Within DFT (PBEsol), NiTa3 (Pm-3m) (cell parameters taken from Mo3Ni) is found to have a mean distance to the nearest neighbour of 2.707 Å and a mean distance from the Ta site to its 12 nearest neighbours of 2.707 Å.
lithium manganese oxide (LiMn2O4) (Imma) was studied in hybrid DFT (HSE06), where its band gap by HSE06 equals 2.10 eV. Experiment gives LiMn2O4 (Fd-3m) a band gap of 1.2 eV.
CrBiCs2F6 (I4/mmm) was studied in r2SCAN+U, where its net magnetic moment equals 0.00 μB per atom.
Within r2SCAN, of the electrons alone, at long wavelengths, CdAgNaS2 (P3m1) is found to have a refractive index of 2.460 and a birefringence of 0.337.
PdCu2Cs4S6 (C2/m) was studied in hybrid DFT (HSE06), where its computed least direct gap equals 1.67 eV.
villiaumite (sodium fluoride) was studied in GW (G0W0 from PBE), where its computed band gap equals 10.56 eV. In experiments on it, the band gap is 11.6 eV (NaCl structure).
Br3F (Cm) was studied in hybrid DFT (HSE06), where its computed band gap equals 2.96 eV.
RuNaAs (P4/nmm) was studied in DFT (r2SCAN), where its density equals 5.78 g/cm³, its energy above competing phases equals -69 meV/atom, its cohesive energy equals 3.91 eV/atom and its states at Fermi level equals 0.26 per eV per atom.